First-principles data

Calculations on Cr<sub>2</sub>MnPd<sub>9</sub> in No. 123 with r2SCAN yield an elastic constant (C11) of 208 GPa, an elastic constant (C12) of 147 GPa, an elastic constant (C13) of 148 GPa, an elastic constant (C33) of 207 GPa, an elastic constant (C44) of 85.8 GPa and an elastic constant (C66) of 86.5 GPa. With PBEsol, we obtain for AgSbS2 in P4mm a formation energy of -0.17 eV/atom. When AgSbS2 (phase not stated) is measured, the formation enthalpy is -103 kJ/mol, or -0.267 eV/atom (298 K, EMF). With r2SCAN+rVV10, we obtain for CdGaSbSe (320) in No. 29 a surface energy of 0.50 J/m2. With HSE06, with the vacuum from r2SCAN+rVV10, we obtain for the (010) surface of AgSnF6 in P-1 a surface electron affinity by HSE06 at the most stable face of 7.53 eV. Calculations on V<sub>2</sub>Cu in No. 69 (under biaxial strain of +2.4% in the (001) plane, other dimensions fixed) with optB88-vdW (remark: doubtful: the k-mesh, or the interpolation on it, may be too coarse) yield a density of states within about 0.2 eV of the Fermi level of 0.892 states/eV per atom. Calculations on K<sub>4</sub>NpTa<sub>3</sub>O<sub>12</sub> in No. 229 with r2SCAN yield a nearest neighbours (Ta–O) of 1.95 Å, a nearest neighbours (Np–O) of 2.11 Å and a nearest neighbours (K–O) of 2.87 Å. Calculations on Mg<sub>7</sub>Al<sub>22</sub>O<sub>40</sub> in No. 8 with a hybrid's calculation of manganese's light (HSE06 ΔSCF on r2SCAN+U's structure, scaled to measurement) yield an energy of Mn²⁺'s emission of 2.334 eV. Calculations on La<sub>2</sub>NiGa<sub>3</sub> in No. 8 with r2SCAN yield a colour CIELAB (L*) of 78, a colour CIELAB (a*) of 0.00, a colour CIELAB (b*) of -1 and a colour CIELAB (C*) of 1. With r2SCAN, we obtain for Cu<sub>3</sub>TaSe<sub>3</sub>Te in No. 160 (remark: without LO-TO splitting) a highest zone-center phonon frequency of 278 cm-1. Calculations on CsSn<sub>2</sub>VBr<sub>8</sub> in No. 2 with r2SCAN with spin–orbit coupling yield a spin magnetisation of 0.06 T. Calculations on La<sub>2</sub>PtSe in No. 166 with r2SCAN+rVV10 yield an interband ε2 (3 eV) of 4.1 and an interband ε2 (5 eV) of 7.9. Calculations on C<sub>8</sub>H<sub>16</sub>Au<sub>2</sub>N<sub>8</sub>Pt in No. 2 with r2SCAN+rVV10 yield a mean Bader charge (Pt) of 0.71 e, a mean Bader charge (Au) of 0.30 e, a mean Bader charge (C) of 0.58 e, a mean Bader charge (N) of -1.25 e and a mean Bader charge (H) of 0.26 e.